compound  space group  expt.  functional  remark  result
Rb2NaTmCl6  Fm-3m  -  r²SCAN+rVV10  4f levels left out  energy above the hull (EAH) 11 meV per atom; mass per unit volume 3.34 g/cm3
CaYCuSe2S  Cmcm  -  DFT (r2SCAN)  -  4d-projected electron count per Y site in the occupied bands 1.9; 3d-projected electron count per Cu site in the occupied bands 9.7; centroid of the occupied Cu 3d PDOS (E_VBM = 0) -2.00 eV; 4p-projected electron count per Se site in the occupied bands 4.9; centroid of the occupied Se 4p PDOS (E_VBM = 0) -2.66 eV; 3p-projected electron count per S site in the occupied bands 5.0
Y3Co7B2  R-3m  -  DFT (r2SCAN)  -  ρλ product along the least favorable axis 51.5 ×10⁻¹⁶ Ω m²
hexagonal Ce3Al  -  formation enthalpy = -108 kJ/mol, or -0.2798 eV/atom (powder, 300 K, direct isoperibol calorimetry)  rev-vdW-DF2  -  ΔE_f -0.14 eV atom⁻¹